We ran DFT (r2SCAN) on AcGeIrO6 (space group P-31c) and found that its volume per atom is 13.6 Å³/atom.

We ran B3LYP on ThSi (space group Pnma) and found that its volume per atom is 25.5 Å³/atom. As measured, ThSi (Pnma) has a volume of 24.08 Å³/atom (diffraction).

When cubic CoSn2 (cobalt distannide) (space group Fm-3m, no. 225) is calculated with DFT (LDA), the volume per atom is 18.7 Å³/atom. Experiment gives CoSn2 (I4/mcm) a volume of 18.42 Å³/atom (diffraction).

We ran hybrid DFT (HSE06) on tetragonal Zn3WN4 (space group I-42m, no. 121) and found that its volume per atom is 12.3 Å³/atom.

We ran r2SCAN+U+rVV10 on monoclinic Cr(SO4)2 (space group C2/m, no. 12) and found that its volume per atom is 12.3 Å³/atom.

We ran r2SCAN+rVV10 on orthorhombic CuRuO5 (space group Cmcm, no. 63) and found that its volume per atom is 11.2 Å³/atom.

We ran r2SCAN+U on hexagonal Fe2(HPO3)3 (iron(III) phosphite) (space group P6_3/m, no. 176) and found that its volume per atom is 12.2 Å³/atom. In the lab, it shows a volume of 12.10 Å³/atom (diffraction).

We ran r2SCAN+rVV10 on ZnAu2SnTe3S (space group Cm) and found that its volume per atom is 28.5 Å³/atom.

We ran DFT (r2SCAN) on LiSc2Mg8 (space group I4/mmm) and found that its volume per atom is 22.2 Å³/atom.

When orthorhombic Pb2Cd2S3Se (space group Pmm2, no. 25) is calculated with MACE-MPA-0 (machine-learned potential), the volume per atom is 32.0 Å³/atom.

When tetragonal ordered ZnSe0.5S0.5 (space group P4/nmm, no. 129) (4/4 superlattice) is calculated with DFT (PBEsol), the volume per atom is 17.1 Å³/atom.

We ran DFT (r2SCAN) on Sc2Cu5Al5 (space group Pmmm) and found that its volume per atom is 15.2 Å³/atom.

When orthorhombic CuV2O5 (space group Pmmn, no. 59) is calculated with r2SCAN+U, the volume per atom is 13.7 Å³/atom.

When monoclinic LuInCl6 (space group C2/m, no. 12) is calculated with r2SCAN+D3(BJ), the volume per atom is 27.5 Å³/atom.

We ran DFT (PBEsol) on orthorhombic Au3Cu (space group Pmmn, no. 59) and found that its volume per atom is 15.7 Å³/atom. Measurements on Au3Cu (Pm-3m) find a volume of 15.58 Å³/atom (diffraction).

When Co2Pt (space group Cmcm) (spins parallel) is calculated with WC, the volume per atom is 12.2 Å³/atom.

We ran DFT (r2SCAN) on trigonal CsRbPtC2 (space group P3m1, no. 156) and found that its volume per atom is 27.9 Å³/atom.

When tetragonal BaPd2O3 (space group I4_1/amd, no. 141) is calculated with DFT (r2SCAN), the volume per atom is 15.8 Å³/atom.

We ran MACE-MPA-0 (machine-learned potential) on orthorhombic PtAu2Cu4 (space group Cmmm, no. 65) and found that its volume per atom is 14.8 Å³/atom.

When monoclinic La3NiCu3 (space group C2/m, no. 12) is calculated with DFT (PBEsol), the volume per atom is 21.7 Å³/atom.

We ran hybrid DFT (HSE06) on rhombohedral K3CuTe2 (space group R-3c, no. 167) and found that its volume per atom is 41.4 Å³/atom.

We ran DFT (PBEsol) on cubic IrIn2 (space group Fm-3m, no. 225) and found that its volume per atom is 20.9 Å³/atom.

We ran DFT (LDA) on tetragonal Ti2MnFe (space group P4/mmm, no. 123) (P4/mmm-type order, 67% pairs of dissimilar atoms) (remark: doubtful) and found that its volume per atom is 12.1 Å³/atom.

When cubic HfNi3 (space group Pm-3m, no. 221) is calculated with optB88-vdW, the volume per atom is 12.9 Å³/atom.